First-principles data

## monoclinic CrMnKCl5 (C2/c)
r2SCAN+U+rVV10 results
average Bader charge of K: 0.88 e
average Bader charge of Mn: 1.41 e
average Bader charge of Cr: 1.41 e
average Bader charge of Cl: -0.74 e

## monoclinic C8H6Cu2I2N2 (P21/c)
r2SCAN+rVV10 shifted to the HSE06 gap results
calculated excess of the optical onset over the energy gap: 0.08 eV
absorption threshold for vertical transitions at α = 10 μm⁻¹: 2.13 eV
direct absorption coefficient at 589 nm: 8.4 per μm
limiting efficiency of a 0.5-micrometre-thick solar cell based on the direct absorption spectrum: 24.6 %

## monoclinic Sn2MgAg2Cl8 (C2)
HSE06 hybrid DFT results
hole Fermi surface complexity factor (HSE06): 1.9
smallest eigenvalue of the HSE06 hole effective mass tensor: 3.52 mₑ
largest principal hole effective mass (HSE06): 8.15 mₑ
HSE06 minimum direct VB1–VB2 splitting near the VBM: 0.12 eV
assured hole complexity factor calculated with the HSE06 hybrid functional: 1.9
assured DOS mass m_d* for holes from HSE06: 5.90 mₑ

## monoclinic ThAg2Cs2Se4 (C2/m)
r2SCAN+rVV10 results
remark: without LO-TO splitting
highest Γ-point phonon frequency: 178 1/cm

## La2Ga (Pnma)
r2SCAN meta-GGA results
absorption cross section per unit volume of a small sphere in water from 400 to 700 nm: 13 μm²/μm³
absorption cross section per unit volume of a small sphere in water from 700 to 1350 nm: 3.8 μm²/μm³

## θ-Al2O3 (C2/m), vacancy of Al next to interstitial H
HSE06 hybrid DFT results
remark: v_Al–H_i(-4) may not be converged
metastable transition level (-4/-3) above E_v: 4.34 eV
metastable transition level (-4/-3) below E_c: 2.23 eV

## rhombohedral Ta3ScCa4N8 (R-3m)
r2SCAN meta-GGA results
formation enthalpy: -1.56 eV per atom

## glassy Co0.77Y0.23
r2SCAN meta-GGA results
remark: a learned potential made the glass
harmonic specific heat at 100 K: 0.244 J g⁻¹ K⁻¹
harmonic specific heat at 150 K: 0.305 J g⁻¹ K⁻¹
harmonic specific heat at 200 K: 0.334 J g⁻¹ K⁻¹
harmonic specific heat at 250 K: 0.349 J g⁻¹ K⁻¹
harmonic specific heat at room temperature: 0.357 J g⁻¹ K⁻¹
harmonic specific heat at 400 K: 0.367 J g⁻¹ K⁻¹

## monoclinic In2Li2SiSe6 (Cc), Si vacancy defect (Vac_Si), in the growth environment that most promotes this defect
r2SCAN+rVV10 with HSE06 band edges results
remark: further charges may be stable
formation energy E_f of the defect with charge -4 for a Fermi level at the top of the valence band: 10.15 eV

## trigonal BaBAsO5 (P3121)
r2SCAN meta-GGA results
r2SCAN phonon thermal conductivity in the a direction at room temperature from Boltzmann transport theory: 0.83 W m⁻¹ K⁻¹
lattice thermal conductivity along the b axis at room temperature (BTE, r2SCAN): 0.83 W m⁻¹ K⁻¹
lattice thermal conductivity along [001] at room temperature obtained by solving the BTE with r2SCAN force constants: 2.76 W m⁻¹ K⁻¹
cutoff MFP giving half of the total lattice thermal conductivity at room temperature by the BTE with the r2SCAN meta-GGA: 2.7 nm
lattice contribution to the thermal conductivity at room temperature (directional average, single isotope per element, r2SCAN + BTE): 1.51 W m⁻¹ K⁻¹
four-phonon contribution to the total scattering rate of heat-carrying phonons at room temperature (BTE, r2SCAN): 28.1 %

## Sr2ZnIn2 (C2/m)
r2SCAN meta-GGA results
imaginary dielectric function ε_2 (interband only) at 3 eV: 11
imaginary dielectric function ε_2 (interband only) at 5 eV: 4.1

## orthorhombic Ge3Si2 (Imm2), neutral Ge vacancy defect (Vac_Ge) (site 3 of 6), supercell size: 30 atoms, chemical potential limit: Ge-rich
r2SCAN meta-GGA results
formation energy E_f: 3.50 eV

## YTa2Fe2 (I4/mmm)
r2SCAN meta-GGA results
average imaginary part of the interband relative permittivity (800–2500 nm): 34

## Ag2BiInS4 (Pmn21)
r2SCAN+rVV10 results
average on-site IFC (Ag): 43 N/m
average on-site IFC (Bi): 119 N/m
average on-site IFC (In): 160 N/m
average on-site IFC (S): 111 N/m

## TaV2C (Cmcm), (001) surface, ending in V over V
r2SCAN meta-GGA results
workfunction: 4.01 eV

## rhombohedral H2TaNbO6 (R3)
MACE-MPA-0 (machine-learned potential) results
remark: without LO-TO splitting
highest Γ-point phonon frequency: 1251 1/cm

## orthorhombic SnZn2AgSr (Imm2), Sn-119 Mossbauer data
r2SCAN meta-GGA results
chemical isomer shift of tin relative to SnO2 or CaSnO3: 1.93 mm/s
Sn quadrupole splitting: -0.79 mm/s
Sn-site V_zz: 9.53 ×10²¹ V/m²
electric field gradient asymmetry η at the tin nucleus: 0.18

## hexagonal AuV4SiC2 (P-6m2)
r2SCAN meta-GGA results
density of electronic states at ε_F: 0.60 per eV per atom

## trigonal IrAlLaO6 (P-31c), at T = 300 K
r2SCAN meta-GGA results
frequency at 50% cumulative lattice thermal conductivity for 100 nm grains: 73 1/cm
frequency at 90% cumulative lattice thermal conductivity for 100 nm grains: 219 1/cm

## monoclinic Ga2InAs3 (Cc)
r2SCAN and r2SCAN+rVV10 results
electronic part of the relative permittivity (ε_el): 12.0
ionic contribution to the dielectric constant: 2.31
optical index n: 3.47
birefringence Δn: 0.011
below-bandgap Fresnel reflectance: 0.305
electronic polarizability α_e: 27.3 Å³ per formula unit

## AgSbF6 (Fm-3m)
r2SCAN meta-GGA results
ΔE(VB1–VB2): 0.00 eV

## SrCuSeF (P4/nmm)
HSE06 hybrid DFT results
calculated bandgap energy: 2.49 eV
experiment: SrCuSeF (P4/nmm): optical gap 2.8 eV (at an unstated temperature, by optical transmission, on a film)

## Zr4RuSi4 (C2/m)
OFR2 results
remark: doubtful: it includes the strain energy of another functional's geometry
formation enthalpy: -0.93 eV per atom

## cubic SnFe4Ta (F-43m)
r2SCAN meta-GGA results
net spin moment: 1.49 μB/atom